Calculated properties

DFT (PBEsol) gives RbTlIn₂I₂Cl₂ (space group P2/m) a density of 4.584 g cm⁻³, a mean nearest-neighbor separation of 3.325 Å, a cell parameter a of 8.209 Å, a unit cell dimension b of 4.776 Å, a c-axis lattice parameter of 8.224 Å and an angle β between the conventional lattice vectors a and c of 108.5 °. r2SCAN meta-GGA predicts that BaSrZn2Si2 (space group P-6m2) has a density of 4.498 g cm⁻³, a mean nearest-neighbor separation of 2.792 Å, a cell parameter a of 4.282 Å, a c-axis lattice parameter of 38.30 Å and an average nearest-neighbor distance at the 3-coordinate Zn site of 2.472 Å. r2SCAN meta-GGA gives sodium aluminate (space group I4̄2d) a density of 2.81 g cm⁻³, a formation energy ΔE_cp relative to the most competing phases of 13 meV per atom and a cohesive energy of 5.39 eV/atom. Experiment gives NaAlO2 (β, Pna21) a density of 2.74 g/cm³. r2SCAN meta-GGA predicts that ZrReSi (space group P6̄2m) has a density of 10.56 g cm⁻³, a cohesive energy of 6.80 eV/atom and an electronic DOS g(E_F) of 0.24 per eV per atom. r2SCAN meta-GGA predicts that Mg₁₃O₁₂(O₂) (space group R3̄) has a density of 3.52 g cm⁻³, a formation energy ΔE_cp relative to the most competing phases of 84 meV per atom and a cohesive energy of 5.08 eV/atom. r2SCAN meta-GGA gives Ca₃NiMnO₆ (space group R3̄c) a density of 4.37 g cm⁻³, a formation energy ΔE_cp relative to the most competing phases of 1 meV per atom and a cohesive energy of 5.42 eV/atom. r2SCAN+rVV10 gives glassy Ga₁₅Ge₂₅Se₆₀ (at.%) (remark: a learned potential made the glass) a density of 4.57 g cm⁻³. r2SCAN meta-GGA gives V₂TaNbN₄ (space group P3m1) a density of 7.629 g cm⁻³, a mean nearest-neighbor separation of 1.939 Å, a cell parameter a of 3.307 Å, a c-axis lattice parameter of 9.920 Å and an average nearest-neighbor distance at the 4-coordinate V site of 1.940 Å. r2SCAN+U predicts that Tl₂VO₃ (space group P2₁/m) has a density of 7.28 g cm⁻³ and a formation energy ΔE_cp relative to the most competing phases of 45 meV per atom. r2SCAN meta-GGA gives GeSi₇C₂ (space group Cm) a density of 3.027 g cm⁻³, a mean nearest-neighbor separation of 2.098 Å, a cell parameter a of 11.74 Å, a unit cell dimension b of 3.560 Å, a c-axis lattice parameter of 8.789 Å and an angle β between the conventional lattice vectors a and c of 118.8 °. r2SCAN+rVV10 predicts that glassy (B₂O₃)₀.₂(SiO₂)₀.₃₄₇(MgO)₀.₃₂(P₂O₅)₀.₁₃₃ (remark: a learned potential made the glass) has a density of 2.338 g cm⁻³, a Young's modulus E of 56.288 GPa, a ⟨CN_cation⟩ of 3.935, a mean bond distance of 1.667 Å and an energy of formation ΔE_f of -2.719 eV/atom. r2SCAN meta-GGA gives B₆N₅ (space group P2₁/c) a density of 2.19 g cm⁻³, a formation energy ΔE_cp relative to the most competing phases of 168 meV per atom, a cohesive energy of 6.64 eV/atom and an electronic DOS g(E_F) of 0.10 per eV per atom. r2SCAN+rVV10 gives Zr₄AsN₄Br₂ (space group R3̄m) a density of 5.75 g cm⁻³, a formation energy ΔE_cp relative to the most competing phases of 39 meV per atom, a cohesive energy of 6.23 eV/atom and an electronic DOS g(E_F) of 0.13 per eV per atom. r2SCAN meta-GGA gives W₂RhNi (space group Pmm2) a density of 15.79 g cm⁻³, a mean nearest-neighbor separation of 2.660 Å, a cell parameter a of 2.701 Å, a unit cell dimension b of 4.338 Å, a c-axis lattice parameter of 4.749 Å and an average nearest-neighbor distance at the 12-coordinate Rh site of 2.703 Å. r2SCAN meta-GGA gives Ti2ReB2 (space group P4/mbm) a density of 9.06 g cm⁻³, a formation energy ΔE_cp relative to the most competing phases of -45 meV per atom, a cohesive energy of 6.76 eV/atom and an electronic DOS g(E_F) of 0.21 per eV per atom. r2SCAN meta-GGA gives tetragonal Na3PS4 (space group P-421c) a density of 2.22 g cm⁻³, a formation energy ΔE_cp relative to the most competing phases of -46 meV per atom and a cohesive energy of 3.36 eV/atom. Experiment gives Na3PS4 (cubic, I-43m) a density of 2.2 g/cm³ (approximate value). r2SCAN+rVV10 gives CaCdSi2As4 (space group I-4) a density of 4.37 g cm⁻³, a formation energy ΔE_cp relative to the most competing phases of 102 meV per atom and a cohesive energy of 3.56 eV/atom. r2SCAN meta-GGA gives TiWN2 (space group P63/mmc) a density of 11.01 g cm⁻³, a cohesive energy of 6.53 eV/atom and an electronic DOS g(E_F) of 0.51 per eV per atom. r2SCAN+U gives manganese(III) fluoride (space group C2/c) a density of 3.67 g cm⁻³ and a formation energy ΔE_cp relative to the most competing phases of -82 meV per atom. In experiments on MnF3 (C2/c), the density is 3.701 g/cm³ (monoclinic, VF3 type, powder, 291 K, X-ray diffraction). r2SCAN meta-GGA gives Sc₂CF (space group P4/mmm) a density of 4.05 g cm⁻³, a formation energy ΔE_cp relative to the most competing phases of 234 meV per atom, a cohesive energy of 5.79 eV/atom and an electronic DOS g(E_F) of 0.37 per eV per atom. a learned potential predicts that glassy Si₁₁Sb₁₇Te₅₀.₄S₂₁.₆ (at.%) has a density of 4.712 g cm⁻³, a number density of 29.864 atoms/nm³ and a MCN of 2.763. r2SCAN meta-GGA gives Nb₃N₄ (space group C2/m) a density of 6.90 g cm⁻³, a formation energy ΔE_cp relative to the most competing phases of 20 meV per atom, a cohesive energy of 6.69 eV/atom and an electronic DOS g(E_F) of 0.17 per eV per atom. r2SCAN meta-GGA predicts that melt-quenched amorphous Co₆₅Nb₂₀Fe₁₅ (at.%) (remark: a learned potential made the glass; some cells are partly ordered) has a density of 8.72 g cm⁻³. r2SCAN meta-GGA gives M-yttrium tantalate (space group C2/c) a density of 7.513 g cm⁻³, a mean nearest-neighbor separation of 1.965 Å, a cell parameter a of 6.997 Å, a unit cell dimension b of 10.97 Å, a c-axis lattice parameter of 5.067 Å and an angle β between the conventional lattice vectors a and c of 130.6 °. As measured, it has b = 10.922 Å (powder X-ray diffraction, on the paper's own axes). As measured, YTaO4 (phase not stated) has a density of 7.5 g/cm³ (Nb-activated phosphor).